First-principles data

GGA-PBEsol gives rhombohedral Mg1 Pb1 Se2 in R-3m a 298.15 K entropy of 167.96 J/(mol K).
GGA-PBEsol predicts that KI in Fm-3m has an average linear CTE at 300 K of 40.82 ×10⁻⁶ K⁻¹, an overall Grueneisen parameter (T = 300 K) of 1.577, a heat capacity at constant pressure (300 K) of 52.12 J/(mol K) and a 298.15 K entropy of 106.76 J/(mol K). Measurements on KI (Fm-3m) find a linear thermal expansion coefficient of 40 10⁻⁶/K (300 K), a Grüneisen parameter of 1.41, a heat capacity of 52.8 J/(mol K) (300 K) and a standard entropy of 106.32 J/(mol K) (298.15 K).
r2SCAN, harmonic gives rhombohedral Al1 Lu3 O6 in R-3 a r2SCAN ratio of the top to the bottom of the first phonon gap (1 if gapless) of 1.28, a zero-point energy EZP from r2SCAN phonons of 65.4 meV per atom and a vibrational contribution to the entropy at 298 K using the r²SCAN functional of 193 J/(mol K).
GGA-PBEsol predicts that cubic Ag3 Br4 Li1 in Pm-3m has a ⟨ε∞⟩ of 5.766, an average linear CTE at 300 K of 31.31 ×10⁻⁶ K⁻¹, an overall Grueneisen parameter (T = 300 K) of 2.436, a heat capacity at constant pressure (300 K) of 209.36 J/(mol K), a 298.15 K entropy of 394.16 J/(mol K) and an isotropically averaged refractive index n(λ → ∞) of 2.401.
GGA-PBEsol predicts that CuInTe2 in I-42d has a wavenumber of the lowest-lying optical phonon at the Brillouin zone centre (negative if imaginary) of 49.18 cm⁻¹, an average linear CTE at 300 K of 7.684 ×10⁻⁶ K⁻¹, an overall Grueneisen parameter (T = 300 K) of 0.864, a heat capacity at constant pressure (300 K) of 97.28 J/(mol K) and a 298.15 K entropy of 173.40 J/(mol K). Measurements on it find a linear thermal expansion coefficient of 7.1 10⁻⁶/K (chalcopyrite, 300 K) and a standard entropy of 180.8 J/(mol K) (298 K, integrated from measured Cp, low-temperature calorimetry).
GGA-PBEsol gives rhombohedral Rb1 S2 Sc1 in R-3m a 298.15 K entropy of 127.20 J/(mol K).
PET-OMAD-S (machine-learned potential) gives cubic Cu1 Y2 Zn1 in Fm-3m an average linear CTE at 300 K of 13.33 ×10⁻⁶ K⁻¹, an overall Grueneisen parameter (T = 300 K) of 1.390, a heat capacity at constant pressure (300 K) of 98.96 J/(mol K) and a 298.15 K entropy of 172.60 J/(mol K).
PET-OMAD-S (machine-learned potential) predicts that B2 OsAl has an average linear CTE at 300 K of 7.355 ×10⁻⁶ K⁻¹, an overall Grueneisen parameter (T = 300 K) of 1.901, a heat capacity at constant pressure (300 K) of 44.90 J/(mol K) and a 298.15 K entropy of 55.00 J/(mol K).
r2SCAN, quasi-harmonic to first order, at constant pressure gives trigonal Au1 H3 Mg3 Pd2 in P-3m1 a r2SCAN isobaric heat capacity at 300 K of 180.9 J/(mol K).
a learned potential, harmonic, on a structure that the potential relaxed and DFT didn't gives tetragonal As1 Si1 Ti1 in P4/nmm a MLIP ratio of the top to the bottom of the first phonon gap (1 if gapless) of 1, a zero-point vibrational energy (ZPVE) from a machine-learning interatomic potential of 44.3 meV per atom and a MLIP vibrational entropy S_vib at 298 K of 74.7 J/(mol K).
GGA-PBEsol gives orthorhombic ordered Sn0.25Ge0.75O2 in Immm an average linear CTE at 300 K of 5.729 ×10⁻⁶ K⁻¹, an overall Grueneisen parameter (T = 300 K) of 1.220, a heat capacity at constant pressure (300 K) of 54.00 J/(mol K) and a 298.15 K entropy of 46.92 J/(mol K).
PBEsol, quasi-harmonic to first order, at constant pressure, with the electrons' part, if any predicts that tetragonal Al2 Rh2 V1 in P4mm has a Cp at 300 K (PBEsol) of 115.0 J/(mol K).
PET-OMAD-S (machine-learned potential) predicts that perovskite KMgF3 has a wavenumber of the lowest-lying optical phonon at the Brillouin zone centre (negative if imaginary) of 139.4 cm⁻¹, an average linear CTE at 300 K of 18.40 ×10⁻⁶ K⁻¹, an overall Grueneisen parameter (T = 300 K) of 1.411, a heat capacity at constant pressure (300 K) of 110.75 J/(mol K) and a 298.15 K entropy of 125.95 J/(mol K). As measured, it has a Grüneisen parameter of 1.6.
r2SCAN+rVV10, harmonic gives orthorhombic Ge1 Pt1 Se1 in Pca21 (element: Ge) a r2SCAN ratio of the top to the bottom of the first phonon gap (1 if gapless) of 1.04, a zero-point energy EZP from r2SCAN phonons of 33.6 meV per atom, a vibrational contribution to the entropy at 298 K using the r²SCAN functional of 93.3 J/(mol K), an average vibrational frequency of Ge (r2SCAN) of 209 cm⁻¹, a Ge-sublattice mean force constant at the r2SCAN level of 203 N/m and a one-dimensional root-mean-square displacement of germanium at 0 K from r2SCAN of 0.0359 Å.
a learned potential, quasi-harmonic to first order, at constant pressure, on a structure that the potential relaxed and DFT didn't gives tetragonal Mg1 N1 Ni1 in P42/mmc a constant-pressure heat capacity at 300 K from a machine-learning potential of 61.5 J/(mol K).
PBEsol, harmonic gives trigonal K2 O3 Te1 in P31m a PBEsol first phonon gap edge ratio (upper/lower, 1 if gapless) of 1.41, a harmonic ZPVE at the GGA-PBEsol level of 44.1 meV per atom and a PBEsol vibrational entropy S_vib at 298 K of 190.2 J/(mol K).
PBEsol, harmonic predicts that Rh2BeH2 in I4/mmm (element: H) has a PBEsol first phonon gap edge ratio (upper/lower, 1 if gapless) of 1.47, a harmonic ZPVE at the GGA-PBEsol level of 73.0 meV per atom, a PBEsol vibrational entropy S_vib at 298 K of 94.5 J/(mol K), a PBEsol-calculated H phonon band centre ωav of 623 cm⁻¹, a mean force constant of H (PBEsol) of 25 N/m and a DFT-PBEsol per-axis ⟨u²⟩^(1/2) of H at T = 0 K of 0.1713 Å.
PBEsol, harmonic, at constant volume gives trigonal Ba1 Ca2 Sb2 in P-3m1 a PBEsol harmonic phonon heat capacity CV at 298 K of 121.0 J/(mol K).
GGA-PBEsol predicts that OsAl2 in I4/mmm has an average linear CTE at 300 K of 7.172 ×10⁻⁶ K⁻¹, an overall Grueneisen parameter (T = 300 K) of 1.688, a heat capacity at constant pressure (300 K) of 65.01 J/(mol K) and a 298.15 K entropy of 69.06 J/(mol K).
PET-OMAD-S (machine-learned potential) predicts that tetragonal Co2 Si2 Y1 in I4/mmm has a wavenumber of the lowest-lying optical phonon at the Brillouin zone centre (negative if imaginary) of 174.6 cm⁻¹, an average linear CTE at 300 K of 8.213 ×10⁻⁶ K⁻¹, an overall Grueneisen parameter (T = 300 K) of 1.449, a heat capacity at constant pressure (300 K) of 109.00 J/(mol K) and a 298.15 K entropy of 116.50 J/(mol K).
GGA-PBEsol gives omega-Ti (under 3 GPa) a wavenumber of the lowest-lying optical phonon at the Brillouin zone centre (negative if imaginary) of 140.5 cm⁻¹, an average linear CTE at 300 K of 7.488 ×10⁻⁶ K⁻¹, an α⊥c(300 K) of 9.541 ×10⁻⁶ K⁻¹, a CTE ∥ c at 300 K of 3.381 ×10⁻⁶ K⁻¹, an overall Grueneisen parameter (T = 300 K) of 1.181 and a heat capacity at constant pressure (300 K) of 23.99 J/(mol K). Experimentally, Ti (P6/mmm) at ambient pressure has a linear thermal expansion coefficient of 8.36 10⁻⁶/K (polycrystal, 300 K, X-ray diffraction), a linear thermal expansion coefficient of 8.44 10⁻⁶/K (polycrystal, in the basal plane, 300 K, X-ray diffraction) and a linear thermal expansion coefficient of 8.25 10⁻⁶/K (polycrystal, along c, 300 K, X-ray diffraction). Experimentally, Ti (hcp, P63/mmc) at ambient pressure has a Grüneisen parameter of 1.2 (293 K). Experimentally, Ti (α, P63/mmc) at ambient pressure has a heat capacity of 24.9 J/(mol K) (298 K).
r2SCAN, harmonic, at constant volume gives tetragonal F7 Li9 P2 Zn2 in P4/nmm a r2SCAN harmonic phonon heat capacity at 298 K of 414 J/(mol K).
r2SCAN, quasi-harmonic to first order, at constant pressure, with the electrons' part, if any gives monoclinic B3 Li6 Nd1 O9 in P21/c a r2SCAN isobaric heat capacity at 300 K of 321 J/(mol K).
PET-OMat, harmonic (on a structure that the potential relaxed and DFT didn't) gives trigonal N1 Ni1 Sr8 in P-3m1 a MLIP ratio of the top to the bottom of the first phonon gap (1 if gapless) of 1, a zero-point vibrational energy (ZPVE) from a machine-learning interatomic potential of 19.6 meV per atom, a MLIP vibrational entropy S_vib at 298 K of 457 J/(mol K) and a lattice specific heat Cv at 298 K (harmonic phonons, ML potential) of 243 J/(mol K).